First-principles data

formula & space group & system & functional & remark & result & measured \\
\hline
defect chalcopyrite cadmium gallium selenide & - & - & r2SCAN+rVV10 & - & density 5.28 g/cm^3; energy relative to the most stable decomposition products -18 meV per atom; cohesive energy per atom 3.33 eV per atom & density = 5.32 g/cm³ (defect chalcopyrite) \\
1T-PtSe2 & P-3m1 & sheet, 3 layers & PBE+D3(BJ) & - & cleavage energy 0.74 J/m^2 & - \\
TlTaBr6Cl2 & P-1 & - & r2SCAN+rVV10 & - & mean atomic volume 29.7 A^3/atom & - \\
delafossite LuAgO$_2$ & - & - & r2SCAN meta-GGA & - & effective mass of electrons 0.55 m_0 & - \\
CsGeI2Cl & Cm & - & HSEsol & - & E$_f$ -1.07 eV per atom & - \\
tetragonal YNi$_2$Ge$_3$ & I4/mmm & - & r2SCAN meta-GGA & - & density 7.18 g/cm^3; energy relative to the most stable decomposition products 12 meV per atom; cohesive energy per atom 4.76 eV per atom; DOS at E$_F$ 0.48 per eV per atom & - \\
triclinic CsLi$_4$Pb$_2$Cl$_{13}$ & P$\bar{1}$ & - & HSE06 hybrid DFT & - & calculated min. direct gap 2.45 eV & - \\
rhombohedral silver thiophosphate & R3 & - & r2SCANh & - & E$_f$ -0.23 eV per atom & - \\
hexagonal tantalum phosphide & P$\bar{6}$m2 & - & PET-OMAD-S (machine-learned potential) & without LO-TO splitting & highest-frequency Γ mode without LO–TO splitting 372 cm⁻¹ & TaP (I41md): highest zone-centre phonon = 411 cm⁻¹ (single crystal, Raman at room temperature) \\
monoclinic CsGeBrCl$_2$ & Cm & - & HSE06 hybrid DFT & - & calculated min. direct gap 1.74 eV & - \\
LiNbO3-type zinc metatitanate & R3c & - & r2SCAN, of the electrons alone, at long wavelengths & - & refractive index 2.350; double refraction 0.145 & - \\
orthorhombic CaGeSi & Cmcm & - & DFT (PBE) & - & E$_f$ -0.25 eV per atom & - \\
rhombohedral NH$_4$SiBr$_3$ & R3c & - & r2SCAN+D4 & - & density 2.71 g/cm^3; energy relative to the most stable decomposition products 121 meV per atom & - \\
cubic TaNb & Pm$\bar{3}$m & same cell size and shape as TaMo & DFT (PBEsol) & - & λ 1.002; electronic mean free path ℓ at 300 K 3.856 nm & unstrained TaNb (alloy, Im-3m): electron–phonon coupling constant = 0.78 (by McMillan's formula, from measured Tc and Debye temperature) \\
antifluorite sodium sulphide & Fm$\bar{3}$m & biaxial ε$_∥$ = +2%, (001) plane & rVV10 & - & elastic strain energy 2.847 meV per atom; avg. in-plane stress (+ = tension) 1.203 GPa & - \\
delafossite copper gallium oxide & - & under uniaxial strain of +1.2% in the [0001] direction & DFT-LDA & - & elastic strain energy 2.163 meV per atom; stress along the uniaxial loading direction (positive for tension) 5.356 GPa & - \\
TcO2·2H2O & C2/c & - & r2SCAN meta-GGA & - & mean atomic volume 7.8 A^3/atom & - \\
tetragonal Sr$_2$ZrTiO$_6$ & P4/mbm & - & DFT (PBE) & - & calculated bandgap energy 1.90 eV & - \\
orthorhombic RbCuUS$_3$ & Cmcm & - & r2SCAN meta-GGA & - & calculated min. direct gap 0.44 eV & - \\
wurtzite boron phosphide & P6$_3$mc & - & GFN1-xTB (tight binding) & - & mean atomic volume 12.0 A^3/atom & BP (F-43m): volume = 11.68 Å³/atom (diffraction) \\
Sc2IrPd & Fm-3m & - & r2SCAN meta-GGA & - & E$_f$ -1.04 eV per atom & - \\
orthorhombic rubidium tetrachlorochromate(II) & Cmce & - & r2SCAN+U & - & density 2.92 g/cm^3; energy relative to the most stable decomposition products -20 meV per atom & Rb2CrCl4 (phase not stated): density = 2.91 g/cm³ \\
trigonal CdZn$_3$S$_2$Se$_2$ & P3m1 & - & DFT (PBEsol) & - & calculated minimum direct energy gap 1.220 eV & - \\
monoclinic TlBiP$_2$S$_6$ & P2$_1$ & - & HSE06 hybrid DFT & - & calculated min. direct gap 2.72 eV & band gap = 1.81 eV (optical) \\
B2 ZrPd & - & ISPIN = 1 & r2SCAN meta-GGA & - & density 8.82 g/cm^3; cohesive energy per atom 5.46 eV per atom; DOS at E$_F$ 1.088 per eV per atom & - \\
WMo3S12 & Pm & - & HSE06@PBE & - & calculated bandgap energy 1.63 eV & - \\
rhombohedral potassium hexafluoroprotactinate(V) & R3 & - & r2SCAN meta-GGA & - & E$_f$ -3.83 eV per atom & - \\
tetragonal TiVSi$_2$ & P4/mmm & - & PBEsol+SOC & - & calculated bandgap energy 0.00 eV & - \\
orthorhombic titanium(III) oxyfluoride & Pmmn & - & r2SCAN meta-GGA & - & energy relative to the most stable decomposition products 70 meV per atom & - \\
Mg(OH)2 & Fdd2 & - & rVV10 & - & density 2.55 g/cm^3 & Mg(OH)2 (brucite, P-3m1): density = 2.4 g/cm³ \\
KCoCl4 & C2/c & - & r2SCAN meta-GGA & - & net magnetic moment μ 0.00 μB per atom & - \\
NaLiZnCl4 & Pc & - & r2SCAN meta-GGA & - & mean atomic volume 26.3 A^3/atom & - \\